{"formula": "FrCuF3", "sg": "I4/mcm", "xc": "DFT-HSE06", "theoretical smallest valence-to-conduction band separation at the same k-point [eV]": 4.96, "theoretical E_gap with SO coupling [eV]": 4.95}
{"formula": "MoSrO4", "sg": "Cmcm", "xc": "DFT-HSE06", "theoretical smallest valence-to-conduction band separation at the same k-point [eV]": 5.45, "theoretical E_gap with SO coupling [eV]": 5.45}
{"formula": "RbH3Se2O6", "sg": "P2_12_12_1", "experiment": "optical gap 4.84 eV (single crystal, 293 K, optical absorption edge)", "xc": "revPBE+D3", "theoretical smallest valence-to-conduction band separation at the same k-point [eV]": 4.19}
{"formula": "TaCu3Te2Se2", "sg": "Cmm2", "xc": "DFT-HSE06", "theoretical smallest valence-to-conduction band separation at the same k-point [eV]": 2.37, "theoretical E_gap with SO coupling [eV]": 1.74}
{"formula": "TiWP3O12", "sg": "R3c", "xc": "DFT-HSE06", "theoretical smallest valence-to-conduction band separation at the same k-point [eV]": 1.73}
{"formula": "vacancy-ordered double perovskite Cs2TeBr6", "experiment": "optical gap 1.9 eV (powder, absorption edge)", "xc": "r2SCAN+rVV10", "theoretical smallest valence-to-conduction band separation at the same k-point [eV]": 2.38, "theoretical E_gap with SO coupling [eV]": 2.01}
{"formula": "Hf2ON2", "sg": "C2", "xc": "DFT-HSE06", "theoretical smallest valence-to-conduction band separation at the same k-point [eV]": 3.55, "theoretical E_gap with SO coupling [eV]": 3.51, "theoretical minimum direct band gap with spin-orbit coupling [eV]": 3.51}
{"formula": "BaReF8", "sg": "P4/nmm", "xc": "DFT-HSE06", "theoretical smallest valence-to-conduction band separation at the same k-point [eV]": 3.32}
{"formula": "BeGdRbSe3", "sg": "Cmcm", "xc": "DFT-HSE06", "theoretical smallest valence-to-conduction band separation at the same k-point [eV]": 3.04}
{"formula": "ReFeF7", "sg": "C2/c", "xc": "HSE06+D3", "theoretical smallest valence-to-conduction band separation at the same k-point [eV]": 0.97, "ρ_calc [g cm⁻³]": 4.36}
{"formula": "MnCaGe", "sg": "P4/nmm", "xc": "DFT-r2SCAN", "theoretical smallest valence-to-conduction band separation at the same k-point [eV]": 0.11}
{"formula": "Pu2BiNa3S6", "sg": "C2/m", "xc": "DFT-HSE06", "theoretical smallest valence-to-conduction band separation at the same k-point [eV]": 2.87}
{"formula": "C16H18Cu3N2O18P4", "sg": "P-1", "xc": "DFT-HSE06", "theoretical smallest valence-to-conduction band separation at the same k-point [eV]": 4.05}
{"formula": "PdRbCsSe2", "sg": "Imm2", "xc": "r2SCAN+rVV10", "theoretical smallest valence-to-conduction band separation at the same k-point [eV]": 1.58}
{"formula": "TcAg2F7", "sg": "C2/c", "xc": "DFT-r2SCAN", "theoretical smallest valence-to-conduction band separation at the same k-point [eV]": 1.87}
{"formula": "GaCrNbO6", "sg": "P42nm", "xc": "DFT-HSE06", "theoretical smallest valence-to-conduction band separation at the same k-point [eV]": 1.78}